InPt2Y in P63/mmc, #194, wavelength: 633, thickness: 10 / DFT-PBEsol / yellowness b*: 5 / chroma C*: 5 / share of sunlight that a flat surface absorbs: 40 % / transmittance of daylight through a film 10 nm thick: 33 % / width of the hyperbolic range of photon energy: 0.00 eV / contrast of the reflectance between polarisations at 633 nm: 7 points
Al2InAs3 in Imm2, #44 / r2SCAN+rVV10 / volume: 24.3 Å³/atom
Pb2K2TeSe2 in I212121, #24 / DFT-HSE06 / calculated band gap: 1.34 eV
CaRb2SiO4 in I-4, #82 / DFT-r2SCAN / density: 3.53 g/cm³ / energy above competing phases: 27 meV/atom / cohesive energy: 5.11 eV/atom
HfTc3B2 in P6/mmm / DFT-r2SCAN / net moment: 0.00 μB/atom
anti-NiAs-type NbN / DFT-PBE / density of states within about 0.2 eV of the Fermi level: 0.206 states/eV per atom / mean Fermi velocity: 4.487 10⁵ m/s
Al4NiCe in Cmcm, #63 / DFT-r2SCAN / net moment: 0.00 μB/atom
body-centered cubic K / PET-MAD-S 1.6 (machine-learned potential) / volume: 75.4 Å³/atom; vs observed: volume 75.62 Å³/atom (diffraction)
Mn3AuO6 in P2/m / r2SCAN+U / largest atomic moment: 3.34 μB / magnetisation: 0.96 T / size of the spin polarisation at Fermi level: 39 % / lead of parallel spins over the best other order: 19 meV per magnetic atom
Pd3Lu2Ca in P4/mmm, #123 / DFT-r2SCAN / density: 9.51 g/cm³ / energy above competing phases: -3 meV/atom / cohesive energy: 4.72 eV/atom / states at Fermi level: 0.53 per eV per atom
NaAs3 in R-3m, #166 / PET-MAD-S 1.6 (machine-learned potential) / lowest optical phonon at the zone centre (negative if imaginary): -60.66 cm⁻¹
zincblende InP, uniaxial strain ε = +1.5% along [001] / DFT-PBEsol / lowest optical phonon at the zone centre (negative if imaginary): 292.8 cm⁻¹ / mean lattice thermal conductivity at 300 K: 62.77 W/(m K) / lattice thermal conductivity across the c axis at 300 K: 61.34 W/(m K) / lattice thermal conductivity along the c axis at 300 K: 65.64 W/(m K) / mean lattice thermal conductivity at 300 K with a single isotope of each element: 63.40 W/(m K); vs observed: unstrained InP (cubic, F-43m): thermal conductivity 70 W/(m K), thermal conductivity 68 W/(m K) (300 K); unstrained InP (zincblende, F-43m): thermal conductivity 68 W/(m K) (298 K)
BiThAcSb in R3m, #160 / isotropic Eliashberg theory in PBEsol / superconducting temperature by isotropic Eliashberg theory: 0.0 K
KTcO5As in C2/c, #15 / DFT-r2SCAN / density: 4.57 g/cm³ / cohesive energy: 4.64 eV/atom
BaPdSbF in P4/nmm / r2SCAN+rVV10 / density: 6.92 g/cm³ / energy above competing phases: 43 meV/atom / cohesive energy: 4.67 eV/atom / states at Fermi level: 0.39 per eV per atom
PbSe, sheet, two layers, parallel, Pb over Se / rev-vdW-DF2 / binding energy of the two layers: 0.170 J/m²